{"formula": "In5RbS8", "sg": "C2/m", "case": "rubidium self-interstitial, in the growth that favours it most", "xc": "r²SCAN with HSE06 band edges", "midgap formation energy [eV]": 1.97}
{"formula": "IrPdSi2Y", "sg": "I-4m2", "xc": "DFT-r2SCAN", "volume [Å³ per atom]": 16.6}
{"formula": "CoAl5", "sg": "I4/mcm", "xc": "DFT-r2SCAN", "avg. Im ε_inter for λ from 800 to 2500 nm": 34}
{"formula": "NaNiO2", "sg": "Pmmn", "measured": "NaNiO2 (C2/m): volume 9.98 Å³/atom (diffraction)", "xc": "DFT-r2SCAN", "volume [Å³ per atom]": 9.7}
{"formula": "Ir2ScZn", "sg": "P4/mmm", "xc": "DFT-r2SCAN", "mean Bader atomic volume of scandium [Å3]": 9.1, "mean Bader atomic volume of iridium [Å3]": 20.4, "mean Bader atomic volume of zinc [Å3]": 10.2}
{"formula": "BaBeLa2O5", "sg": "P2_1/c", "xc": "DFT-r2SCAN", "shear elastic modulus [GPa]": 59, "Young modulus [GPa]": 152}
{"formula": "BiInTe3", "sg": "P2_1/m", "case": "electron transport", "xc": "HSE06 + spin-orbit coupling", "maximum S²σ/τ at 300 K [×10¹⁰ W/(m K² s)]": 4.3, "maximum S²σ/τ at 600 K [×10¹⁰ W/(m K² s)]": 9.0, "maximum S²σ/τ at 900 K [×10¹⁰ W/(m K² s)]": 12}
{"formula": "C6H2N10O10", "sg": "P2_1/c", "xc": "r²SCAN+rVV10", "heat of formation [eV/atom]": 0.08}
{"formula": "CsSe3Si", "sg": "P-1", "xc": "DFT-PBEsol", "directional harmonic mean hole mass ⟨1/mh*⟩⁻¹ [mₑ]": 1.148, "Voigt–Reuss–Hill shear modulus [GPa]": 6.32, "Young's modulus (Voigt–Reuss–Hill average) [GPa]": 16.57, "Hill-averaged Poisson ratio": 0.311, "longitudinal wave speed cL in a polycrystal [km s⁻¹]": 2.346}
{"formula": "4H-CSi", "case": "pair made of a missing silicon atom and an oxygen interstitial", "xc": "DFT-r2SCAN", "remark": "v_Si–O_i(-2) can rearrange into a lower defect; v_Si–O_i can rearrange into a lower defect; v_Si can rearrange into a lower defect", "E_bind for v_{Si}′′ + O_{i}× → (v_{Si}–O_{i})′′ (energy released on pairing) [eV]": 2.19}
{"formula": "α-quartz O2Si", "sg": "P3_221", "case": "pair made of sulfur substituting for oxygen and zirconium substituting for silicon", "xc": "DFT-HSE06", "remark": "S_O–Zr_Si(+3) may not be converged; the host may rearrange around S_O–Zr_Si(+2)", "(3+/2+) thermodynamic transition level above the valence band edge [eV]": 0.48, "(3+/2+) thermodynamic transition level below the conduction band edge [eV]": 7.30}
{"formula": "MgSb2Te4", "sg": "C2/m", "xc": "DFT-HSE06", "calculated band-gap energy [eV]": 0.92}
{"formula": "BO3Sc", "sg": "Cmcm", "xc": "DFT-r2SCAN", "energy relative to competing phases [meV atom⁻¹]": 34}
{"formula": "Br2NbS2", "sg": "C2/m", "xc": "r²SCAN+rVV10", "conduction-band effective mass [mₑ]": 1.30}
{"formula": "AuPdSc2", "sg": "P4/mmm", "xc": "DFT-r2SCAN", "electronic density of states N(EF) with SO coupling [per eV per atom]": 0.59}
{"formula": "IrSc3Si2Y3", "sg": "P-62m", "xc": "DFT-r2SCAN", "interband ε2 at 0.5 eV": 28, "interband ε2 at 0.75 eV": 34, "interband ε2 at 1 eV": 38, "interband ε2 at 1.25 eV": 32, "interband ε2 at 1.5 eV": 21, "interband ε2 at 2 eV": 11}
{"formula": "EuLi2O4Si", "sg": "I-42m", "xc": "DFT-r2SCAN", "volume [Å³ per atom]": 11.1}
{"formula": "PtZn2Si", "sg": "P63/mmc", "xc": "r²SCAN+SOC", "volume [Å³ per atom]": 15.0}
{"formula": "AmFrTe4", "sg": "P4/nbm", "xc": "r²SCAN+rVV10", "Te–Te nearest-neighbor distance [Å]": 2.79, "minimum americium–tellurium bond distance d_min [Å]": 3.27, "minimum francium–tellurium bond distance d_min [Å]": 3.98}
{"formula": "NiMn5O12", "sg": "C2/m", "xc": "r²SCAN+U+rVV10", "net magnetization [T]": 0.94}
{"formula": "Ruddlesden–Popper Nd2O5S2Ti2", "case": "missing sulfur atom, in the growth that favours it most", "xc": "r²SCAN with HSE06 band edges", "remark": "further charges may be stable", "defect formation energy at the valence band maximum (q = +2) [eV]": -2.01, "defect formation energy at the valence band maximum (q = +1) [eV]": 0.01, "defect formation energy at the valence band maximum (q = 0) [eV]": 2.04}
{"formula": "ZnInAlF6", "sg": "Imma", "xc": "DFT-r2SCAN", "conduction-band effective mass [mₑ]": 1.50}
{"formula": "C10H6Ga2F4N4", "sg": "C2/m", "xc": "HSE06+D3", "mean bond length between the Ga site and its 4 nearest neighbours [Å]": 1.841}
{"formula": "Pb3NBi", "sg": "P63/mmc", "xc": "PET-OMAD-S (machine-learned potential)", "elastic modulus C44 [GPa]": 13.59, "max. Γ phonon freq. (computed cell) [cm-1]": 370.7, "Hill-averaged Poisson ratio": 0.312, "longitudinal wave speed cL in a polycrystal [km s⁻¹]": 2.519, "isotropic aggregate VS [km s⁻¹]": 1.317, "Debye temperature from elastic constants [K]": 149.2}
{"formula": "AlSb", "sg": "P4_2/mnm", "case": "on the lattice of GaSb", "xc": "HISS", "lowest ω_opt(Γ) (< 0 if imaginary) [cm-1]": 15.03}
{"formula": "IrO9P3", "sg": "Cc", "xc": "DFT-r2SCAN", "stiffness matrix element C44 [GPa]": 55.8, "stiffness matrix element C55 [GPa]": 46.5, "stiffness matrix element C66 [GPa]": 55.9, "stiffness matrix element C15 [GPa]": -20.3, "stiffness matrix element C25 [GPa]": 7.0, "stiffness matrix element C35 [GPa]": 3.2}
{"formula": "C4NbTi2W", "sg": "R3m", "xc": "PET-OMAD-S (machine-learned potential)", "volume [Å³ per atom]": 10.2}
{"formula": "Ge5Si2Y4", "sg": "P2/m", "xc": "DFT-r2SCAN", "plasma frequency [eV]": 3.64, "vF,rms [×10⁵ m/s]": 6.19, "product of resistivity and mean free path [×10⁻¹⁶ Ω m²]": 24.6, "minimum plasma frequency [eV]": 2.78, "maximum plasma frequency [eV]": 4.56, "ρλ product along the best axis [×10⁻¹⁶ Ω m²]": 16.7}
{"formula": "NaTl2Rh3F12", "sg": "R-3m", "xc": "DFT-r2SCAN", "volume [Å³ per atom]": 15.5}
{"formula": "antiferrodistortive O3SrTi", "case": "missing strontium atom", "xc": "DFT-HSE06", "remark": "By its imaginary polar vibration the perfect crystal would distort at 0 K, and these numbers are for the undistorted form", "(2+/2-) thermodynamic transition level above the valence band edge [eV]": 0.65, "(2+/2-) thermodynamic transition level below the conduction band edge [eV]": 2.74}
{"formula": "CMo2N2Ta", "sg": "P-6m2", "xc": "PBEsol+DMFT", "max. long-lived d moment (PM state) [Bohr magnetons]": 0.065, "largest instantaneous d-shell magnetic moment [Bohr magnetons]": 1.692}
{"formula": "Mo2N6Sr3", "sg": "Imm2", "xc": "DFT-r2SCAN", "powder SHG coefficient [pm/V]": 23.2, "largest nonlinear optical coefficient d with fundamental and second harmonic polarised in the same direction [pm/V]": 40.7, "Miller's ratio [pm/V]": 0.148}